Sc2CrFe5B2 (P4212)
functional: DFT-r2SCAN
total magnetic moment per atom: 0.00 μ_B/atom

KCeHg2Br8 (P-1, no. 2)
functional: r²SCAN+rVV10
total magnetic moment per atom: 0.08 μ_B/atom

Tl2TcCl4F2 (C2/m)
functional: r²SCAN+rVV10
total magnetic moment per atom: 0.00 μ_B/atom

Li2MoCl6 (R-3)
functional: r²SCAN+U+rVV10
total magnetic moment per atom: 0.22 μ_B/atom

Na2SrSiS4 (I-42m, no. 121)
functional: DFT-r2SCAN
total magnetic moment per atom: 0.00 μ_B/atom

GdFeO3-type YTiO3
functional: HSE06+D3
total magnetic moment per atom: 0.20 μ_B/atom
experiment: saturation moment per atom 0.16 μB (orthorhombic GdFeO3-type perovskite, single crystal, magnetometry)

TaRe3B2 (Fmm2, no. 42)
functional: DFT-r2SCAN
total magnetic moment per atom: 0.00 μ_B/atom

InTiO3 (Cmc2_1, no. 36)
functional: r²SCAN+U
total magnetic moment per atom: 0.00 μ_B/atom

CoNi (C2/m, no. 12)
functional: DFT-r2SCAN
total magnetic moment per atom: 1.29 μ_B/atom
experiment: Co0.5Ni0.5 (alloy, fcc, Fm-3m): saturation moment per atom 1.173 μB (298 K)

Mg10Mn3O16 (C2/m, no. 12)
functional: r²SCAN+U
total magnetic moment per atom: 0.00 μ_B/atom

Ba(O2)3 (Pbca, no. 61)
functional: DFT-r2SCAN
total magnetic moment per atom: 0.29 μ_B/atom

Mg6Ge2Si (Immm, no. 71)
functional: r²SCAN+rVV10
total magnetic moment per atom: 0.00 μ_B/atom

CaIn2CrF6 (Pmmn, no. 59)
functional: r²SCAN+U
total magnetic moment per atom: 0.00 μ_B/atom

KAgF5 (C2/m, no. 12)
functional: DFT-r2SCAN
total magnetic moment per atom: 0.00 μ_B/atom

NiAlAs (F-43m, no. 216), on the lattice of NiAlP
functional: DFT-r2SCAN
total magnetic moment per atom: 0.00 μ_B/atom

Sr2MgRhO6 (I4/m, no. 87)
functional: DFT-r2SCAN
total magnetic moment per atom: 0.00 μ_B/atom